Fe3Al2Si3O12 garnet: theory against experiment

Volume: experiment: 9.57 Å³/atom (293 K, diffraction); 9.54 Å³/atom (100 K, diffraction); 9.51 Å³/atom (diffraction) | calculated: r2SCAN+U 9.59 Å³/atom; optB88-vdW 9.75 Å³/atom; hybrid DFT (HSE06) 9.58 Å³/atom; revPBE 10.07 Å³/atom; DFT (PBE) 9.84 Å³/atom; PBE0 9.57 Å³/atom; r2SCANh 9.49 Å³/atom; DFT-LDA 9.15 Å³/atom; rVV10 9.9 Å³/atom; DFT (PBEsol) 9.47 Å³/atom; B3LYP 9.81 Å³/atom; DFT (r2SCAN) 9.54 Å³/atom; r2SCAN0 9.41 Å³/atom; optB86b-vdW 9.64 Å³/atom
Young's modulus: experiment: 241.8 GPa (almandine) | calculated: hybrid DFT (HSE06) 230 GPa; DFT-LDA 214 GPa; DFT (PBEsol) 189 GPa; PBE0 231 GPa; HSEsol 233 GPa; B3LYP 224 GPa; r2SCAN+U 245 GPa
Shear modulus: experiment: 98 GPa (garnet, 298 K) | calculated: HSEsol 90 GPa; B3LYP 87.9 GPa; r2SCAN+U 96 GPa; DFT-LDA 81.9 GPa; hybrid DFT (HSE06) 90 GPa; DFT (PBEsol) 71.9 GPa; PBE0 90.1 GPa
C12: experiment: 112.3 GPa (almandine garnet, single crystal, 293 K, natural garnet) | calculated: r2SCAN+U 114 GPa; PBE0 112 GPa; DFT (PBEsol) 117 GPa; DFT-LDA 128 GPa; hybrid DFT (HSE06) 111 GPa; B3LYP 104 GPa; HSEsol 120 GPa
C44: experiment: 94.4 GPa (almandine garnet, single crystal, 293 K, natural garnet) | calculated: r2SCAN+U 95 GPa; PBE0 86.4 GPa; B3LYP 85 GPa; DFT (PBEsol) 66.5 GPa; DFT-LDA 79.5 GPa; hybrid DFT (HSE06) 86.3 GPa; HSEsol 84 GPa
Lattice constant a: experiment: 11.51 Å (almandite (garnet, S1_4)); 11.526 Å (almandine) | calculated: revPBE 11.72 Å; B3LYP 11.62 Å; vdW-DF2 11.8 Å; rVV10 11.66 Å; DFT-LDA 11.36 Å; DFT (PBEsol) 11.48 Å; optB88-vdW 11.6 Å; RPBE 11.76 Å; hybrid DFT (HSE06) 11.53 Å; optB86b-vdW 11.55 Å; BEEF-vdW 11.68 Å; PBE0 11.53 Å; DFT (r2SCAN) 11.52 Å; r2SCANh 11.49 Å